[DFT-r2SCAN] monoclinic In6Mg2Sn in C2/m, No. 12: unscreened Drude plasma energy = 6.73 eV, lowest unscreened intraband plasma energy over electric-field directions = 5.90 eV, lowest bulk plasmon energy = 11.42 eV, −Re(ε)/Im(ε) at a wavelength of 633 nm = 1.7, total solar absorptance of an opaque surface = 14 %, light transmittance τv of a 10 nm layer = 14 %
[r2SCAN+rVV10] orthorhombic Hg2I2Sn in Cmmm, No. 65: density of states at the Fermi energy including spin-orbit interaction = 0.08 per eV per atom
[DFT-HSE06] orthorhombic germanium monoselenide in Cmcm, No. 63: calculated monolayer bandgap Eg = 1.28 eV
[r2SCAN+rVV10] amorphous Hf82Lu18 oxynitride with 50% N (remark: a learned potential made the glass; this method failed its lab check; its conductivities tend to be low): AF thermal conductivity at 100 K = 0.413 W/(m K), AF thermal conductivity at 150 K = 0.549 W/(m K), AF thermal conductivity at 200 K = 0.655 W/(m K), AF thermal conductivity at 250 K = 0.733 W/(m K), AF thermal conductivity at 400 K = 0.861 W/(m K), AF thermal conductivity at 500 K = 0.900 W/(m K)
[r2SCAN+rVV10] cubic Ir(100) on a cubic RuS2(100) substrate: shortest nearest-neighbor distance across the interface = 2.23 Å, interface dipole = 0.856 eV
[r2SCAN+rVV10] orthorhombic Bi2Y in Pnma, No. 62: principal component of the electric field gradient at the yttrium site = 1.68 ×10²¹ V/m², quadrupole asymmetry parameter for yttrium = 0.28
[DFT-r2SCAN] orthorhombic GeIrU in Pnma, No. 62: maximum spin moment within an atomic sphere = 1.94 Bohr magnetons, energy of the lowest competing magnetic order relative to the lowest altermagnetic order = -75 meV per magnetic atom [expt.: ordered moment = 0.36 μB (orthorhombic TiNiSi-type, antiferromagnetic, for U, neutron diffraction)]
[DFT-r2SCAN] open-framework Si (Si24) in Cmcm, +1.6% uniaxial strain along [001]: average volume per atom = 21.9 Å^3/atom [expt.: unstrained Si (Fd-3m): volume = 20.02 Å³/atom (298 K, diffraction)]
[r2SCAN+rVV10 with HSE06 band edges] Cd4BeSe5 in I-4, V on Cd's site, in the growth that favours it most: formation energy (EF = Eg/2) = 0.81 eV
[DFT-r2SCAN] rhombohedral AcBi2O6Tl in R3, No. 146: effective mass of holes in the a–b plane = 4.4 m0, mh* along c = 21 m0
[r2SCAN+rVV10 and r2SCAN] monoclinic GeO6Pd2 in C2/m, No. 12: average LO phonon energy = 70 meV
[r2SCAN+U+rVV10 shifted to the HSE06 gap] monoclinic Cl4Cs2F2W in C2/m, No. 12: calculated absorption onset relative to the band gap = 1.71 eV, direct absorption onset at α = 10 μm⁻¹ = 4.88 eV, direct absorption coefficient at 589 nm = 0.00 per μm, ideal solar cell efficiency η (thickness L = 0.5 μm, direct absorption) = 1.7 %
[DFT-r2SCAN] CsLaCu4As4 in P4/mmm: magnetic moment = 0.00 μ_B/atom
[DFT-HSE06] triclinic Br5Cu2Li2 in P-1, No. 2: largest unsigned sphere-projected magnetic moment among copper sites = 0.31 Bohr magnetons, largest unsigned sphere-projected magnetic moment among bromine sites = 0.11 Bohr magnetons
[DFT-r2SCAN] triclinic PdPt4Zn in P-1, No. 2: unscreened plasma frequency = 3.65 eV, Fermi velocity vF (rms) = 2.72 ×10⁵ m/s, ρλ = 11.5 ×10⁻¹⁶ Ω m², lowest free-carrier plasma energy = 3.23 eV, highest plasma frequency ωp in any direction = 3.98 eV, resistivity × MFP along the best axis = 10.1 ×10⁻¹⁶ Ω m²
[r2SCAN+rVV10] Nd4Bi3 in I-43d (remark: metallic, and in good metals electrons carry most of the heat): ratio of bulk to shear moduli (K/G) = 1.87, P-wave velocity VP = 3.35 km/s, S-wave velocity VS = 1.87 km/s, mean sound speed = 2.09 km/s, Debye characteristic temperature = 196 K, minimum lattice thermal conductivity = 0.39 W/(m K)